crystal  symmetry  case  theory  remark  result  measured
orthorhombic YMn₂CP  Cmcm, orthorhombic  -  r²SCAN  -  resistivity–mean free path product along the worst axis 298 ×10⁻¹⁶ Ω m²  -
cubic Er₃Ni₆Al₂  Im-3m, cubic  -  r²SCAN  -  electric field gradient Vzz at Ni -3.10 ×10²¹ V/m²; asymmetry parameter of the electric field gradient at Ni 0.13; Ni quadrupolar coupling constant CQ (absolute value) 12.2 MHz; frequency of the uppermost Ni NQR line 6.09 MHz; electric field gradient Vzz at Al 2.21 ×10²¹ V/m²; asymmetry parameter of the electric field gradient at Al 0.00  -
trigonal Sr₂Zn₂O₂TeSe  P3m1, trigonal  p-type conduction  HSE06 + SOC  -  Seebeck coefficient at 600 K and a carrier concentration of 1e+18 cm⁻³ 481 μV K⁻¹; Seebeck coefficient at 600 K and a carrier concentration of 1e+19 cm⁻³ 283 μV K⁻¹; Seebeck coefficient at 600 K and a carrier concentration of 1e+20 cm⁻³ 96 μV K⁻¹  -
(110) cubic La₃Au₃Bi₄ surface  I-43d, cubic  terminated by 2 Bi, with LaAu beneath and, on the other side, LaAu-terminated, with Bi beneath  r2SCAN+rVV10  -  averaged surface energy E_surf 1.08 J/m2; average tensile surface stress (τ11 + τ22)/2 0.9 N/m  -
hexagonal Ca₂In  P-62m, hexagonal  -  r2SCAN+SOC  -  V/N 33.0 Å³/atom  Ca2In (Pnma): volume 32.53 Å³/atom (diffraction)
hexagonal Y₂CBi  P6₃/mmc, hexagonal  -  r²SCAN  -  density of states at the Fermi level with spin-orbit coupling 0.29 per eV per atom  -
monoclinic CuGeSiP₃  Cm, monoclinic  -  r²SCAN  -  root-mean-square displacement of Cu along one axis at 298 K 0.090 Å; root-mean-square displacement of Ge along one axis at 298 K 0.078 Å; root-mean-square displacement of Si along one axis at 298 K 0.077 Å; root-mean-square displacement of P along one axis at 298 K 0.078 Å  -
tetragonal MnPa₂MoO₈  I-4m2, tetragonal  -  r2SCAN+U  -  ΔE_hull 54 meV per atom; density ρ 8.65 g/cm³; ΔEf with SOC -3.150 eV per atom  -
monoclinic PtI₃  C2/c, monoclinic  V_I, site 8f at 0.13 0.43 0.14  r2SCAN+rVV10 with HSE06 band edges  -  luminescence band width at 300 K for capture of a hole by the defect with charge -1 0.29 eV  -
trigonal LiBF₄  P3₁21, trigonal  -  r²SCAN  -  elastic stiffness C11 16.6 GPa; elastic stiffness C12 6.1 GPa; elastic stiffness C13 7.3 GPa; elastic stiffness C33 27.9 GPa; elastic stiffness C44 7.2 GPa; elastic stiffness C14 1.4 GPa  -
tetragonal ordered Mg₀.₅Zn₀.₅BeSe₂  I-4, tetragonal  -  SG4  -  average high-frequency dielectric constant 6.189; long-wavelength index of refraction (isotropic average) 2.488; Δn (ne − no) -0.036  -
monoclinic ordered GeSe₀.₂₅S₀.₂₅Te₀.₅  Pm, monoclinic  1 + 1 superlattice  B3LYP  -  optical absorption threshold at 10 per micron 1.725 eV; reflectivity R(λ = 589 nm) 40.99 %; index of refraction at 589 nm 4.296; k (589 nm) 1.036; index of refraction at 193 nm 1.532; k (193 nm) 2.621  -
Pb3Gd8O8  C2/m  -  HSE  -  computed bandgap energy 0.00 eV  -
triclinic C₁₃H₁₉BO₃  P-1, triclinic  -  r2SCAN+rVV10  -  energy separation between the two highest valence bands 0.00 eV  -
rhombohedral CdCrF₆  R-3, rhombohedral  -  r2SCAN+U  -  Curie point temperature 2.1 K; MFA critical temperature Tc 3.1 K; Weiss temperature 3.1 K; magnon energy bandwidth 1.7 meV; spin-wave stiffness 2.7 meV Å²; exchange stiffness A 0.02 pJ/m  -
BaAuAs  P63/mmc  -  r2SCAN+rVV10  -  root-mean-square displacement of Ba along one axis at 298 K 0.097 Å; root-mean-square displacement of Au along one axis at 298 K 0.103 Å; root-mean-square displacement of As along one axis at 298 K 0.098 Å  -
Cs3HgMn2Cl9  R-3m  -  r2SCAN + SOC  -  magnetic anisotropy constant K 0.017 MJ/m³; magnetocrystalline energy 0.022 meV per magnetic atom  -
B3N3H12  Pbcm  -  r2SCAN + SOC  -  Eg (r2SCAN+SOC) 6.41 eV  -
hexagonal ScAlCO  P6₃mc, hexagonal  Mg_Al, in the growth that favours it most  r2SCAN with HSE06 band edges  further charges may be stable  formation energy in the 0 charge state with the Fermi level at the valence band maximum 2.02 eV; formation energy in the -1 charge state with the Fermi level at the valence band maximum 2.31 eV  -
InSb  -  -  rev-vdW-DF2  -  incompressibility 39 GPa  bulk modulus 45.6 GPa (zincblende, ultrasonic)
CuInSeS  I212121  -  r²SCAN  -  hole eff. mass (c direction) 0.86 m₀; b-axis hole effective mass 0.89 m₀; hole effective mass along [100] 0.95 m₀  -
AuInTeSe  P1  -  LDA  doubtful: it includes the strain energy of another functional's geometry  mixing energy relative to AuInTe₂ and AuInSe₂ in the P1 structure 6.212 meV per atom  -
tetragonal Sc₅SiS₄  I4/m, tetragonal  -  GGA-PBEsol  -  V/N 17.6 Å³/atom  -
HoAu  Cmcm  -  r2SCAN with the coupling to phonons  -  r2SCAN Sommerfeld coefficient 4.03 mJ/(mol K²)  -
rhombohedral CaZr₄Se₈  R-3m, rhombohedral  -  r2SCAN+rVV10  -  σ_abs/V for a small spherical nanoparticle in water at λ = 400–700 nm 15 μm²/μm³; σ_abs/V for a small spherical nanoparticle in water at λ = 700–1350 nm 8.6 μm²/μm³  -
orthorhombic Ba₄Ir  Cmmm, orthorhombic  -  r2SCAN+rVV10  -  ΔE_hull 8 meV per atom; E_coh 3.47 eV per atom; density ρ 4.80 g/cm³; ΔEf with SOC -0.147 eV per atom  -
rhombohedral SmOF  R-3m, rhombohedral  at 600 K  r²SCAN  -  median MFP of heat-carrying phonons 12 nm; median heat-carrier speed 2.9 km/s; median relaxation time of heat-carrying phonons 4.2 ps  -
tetragonal Ni₂PtSb  P4/mmm, tetragonal  -  r²SCAN  -  nickel 3d occupation number per atom 8.9; occupied Ni 3d band centre relative to EF -1.93 eV; platinum 5d occupation number per atom 9.1; occupied Pt 5d band centre relative to EF -4.09 eV; antimony 5s occupation number per atom 1.6; occupied Sb 5s band centre relative to EF -10.99 eV  -
trigonal KHgInCl₆  P-31c, trigonal  -  r2SCAN+rVV10  -  in-plane electron effective mass m*ab 0.62 m₀; c-axis electron effective mass 0.77 m₀  -
tetragonal Cu₂WSe₄  I-42m, tetragonal  p-type conduction  HSE06 + SOC  -  highest power factor normalised by the relaxation time at 300 K 11 ×10¹⁰ W/(m K² s); highest power factor normalised by the relaxation time at 600 K 32 ×10¹⁰ W/(m K² s); highest power factor normalised by the relaxation time at 900 K 51 ×10¹⁰ W/(m K² s)  -
cubic Pt₂Sc₂O₇  Fd-3m, cubic  -  r2SCAN, Reuss's bound at 300 K  -  BR (300 K, r2SCAN) 217.1 GPa  -
trigonal ordered Ga₀.₅Al₀.₅P₀.₂₅As₀.₇₅  P3m1, trigonal  +1% uniaxial strain along [0001]  HSE  -  average Poisson strain -0.171 %  -